Crystal & Space group & Functional & Remark & Magnetic moment per atom [μB/atom] & expt. \\
\hline
ScNbMn4 & R3m & r²SCAN & - & 0.72 & - \\
LaY3Cr4O12 & Pm & r²SCAN+U & - & 0.00 & - \\
Mg2GaCrN4 & Pmn21 & r²SCAN & - & 0.12 & - \\
NaYbS2 & R-3m & revTPSS & - & 0.22 & saturation moment per atom 0.4 μB (in a saturating field, in the basal plane, high-field magnetization) \\
TaNb2Co6Ga3 & Immm & HSE03 & - & 0.52 & - \\
CsLiMnTe2 & I-4m2 & HSE & not the ground state & 1.00 & - \\
ZrTa2SnC2 & R3m & GGA-PBEsol & - & 0.00 & - \\
UBC & Cmcm & r²SCAN & - & 0.00 & - \\
ordered MgMnS1.5Se0.5 & C2/m & HSE & - & 0.00 & - \\
Nb4CoSi & P4/mcc & r²SCAN & - & 0.00 & - \\
Ti6CoAl2 & P-62m & r²SCAN & - & 0.01 & - \\
EuCu2Sb2 & P4/nmm & r²SCAN & - & 0.00 & - \\
Li14Rh3Be2H11 & I4mm & r²SCAN & the magnetic order is undecided & 0.00 & - \\
CaIrVO6 & C2/c & r²SCAN & - & 0.00 & - \\
Sc5TiIn6 & Immm & r²SCAN & - & 0.00 & - \\
Fe2Pt8Al & C2/m & r²SCAN & - & 0.77 & - \\